Simulation summary

Ca8Ni15SiO24(O2)7(OH) (Pm, No. 6) by r²SCAN+U -> volume 13.0 Å³ per atom
AgCuGeSe3 (Cc), (010) surface, 12.1 Å film by GGA-PBEsol -> surface electron affinity 4.82 eV
Mn2FeF9 (C2/c, No. 15) by PBE+U -> net magnetic moment 1.08 μB per atom
Mg3PdCu (Cmcm, No. 63) by r²SCAN (remark: metallic, and in good metals electrons carry most of the heat) -> bulk over shear modulus 2.00, longitudinal sound speed 4.87 km/s, transverse sound speed 2.67 km/s, mean sound speed 2.97 km/s, Debye temperature 346 K, minimum lattice thermal conductivity 0.86 W/(m K)
ThCr2Si2-type BaRu2As2 (I4/mmm, No. 139) by GGA-PBEsol -> resistivity from phonons at 300 K (in the basal plane) 24.74 μΩ cm, resistivity from phonons at 300 K (along c) 29.29 μΩ cm, electron-phonon coupling constant λ 0.209, electrons' mean free path at 300 K 10.60 nm [expt.: resistivity = 170 μΩ cm (polycrystal, 310 K, DC four-probe)]
C11H15AuCl2N2O2 (P1, No. 1) by r²SCAN+D3(BJ)-ATM -> hole mass (harmonic mean over directions) 4.022 m_e
SrPdAgGa2 (P4/nmm) by r²SCAN -> interband ε2 (0.5 eV) 40, interband ε2 (0.75 eV) 48, interband ε2 (1 eV) 46, interband ε2 (1.25 eV) 33, interband ε2 (1.5 eV) 22, interband ε2 (2 eV) 9.7
Hf0.6Ba0.35Sc0.05O1.625 glass by r²SCAN+rVV10 (remark: a learned potential made the glass; this method failed its lab check; its conductivities tend to be low) -> Allen-Feldman thermal conductivity at 300 K 0.602 W/(m K), thermal diffusivity at 300 K 0.285 mm²/s
Sr2Cu3SnGe4 (P-4m2, No. 115) by r²SCAN -> colour CIELAB (L*) 76, colour CIELAB (a*) 2, colour CIELAB (b*) -1, colour CIELAB (C*) 2
NiPd3Sb2 (Cmc21, No. 36) by r²SCAN -> absorption of a small sphere in water (400 to 700 nm) 18 μm²/μm³, absorption of a small sphere in water (700 to 1350 nm) 4.2 μm²/μm³
PNO (I212121), +1.6% uniaxial strain along [100], other dimensions held by HSE06+BSE -> binding energy of the lowest direct exciton 0.935 eV, energy of the lowest bright exciton 6.265 eV, refractive index at 589 nm with excitons 1.848
Gd4N2S3 (C2/m, No. 12) by r²SCAN -> energy above hull 0.0 meV/atom, cohesive energy 6.00 eV/atom, density 6.34 g/cm³
Sc2O2Se (P-3m1, No. 164) by r²SCAN shifted to the HSE06 gap -> calculated onset above band gap 0.90 eV, onset of direct absorption at 10 per μm 3.12 eV, direct absorption at 589 nm 0.00 per μm, efficiency of an ideal solar cell 0.5 μm thick by direct absorption 3.2 %
MgScRhO4 (Imma) by r²SCAN -> mean electron effective mass 0.70 electron masses
InGeSe (R-3m, No. 166), vacant Ge site (Va_Ge), in the growth that favours it most by r²SCAN+rVV10 with HSE06 band edges -> formation energy with Fermi level in mid gap 2.26 eV
C10H18O4Pb (P-1, No. 2) by r²SCAN+rVV10 -> elastic constant (C24) 0.0 GPa, elastic constant (C25) -0.1 GPa, elastic constant (C26) 1.0 GPa, elastic constant (C34) 0.1 GPa, elastic constant (C35) 1.4 GPa, elastic constant (C36) -1.6 GPa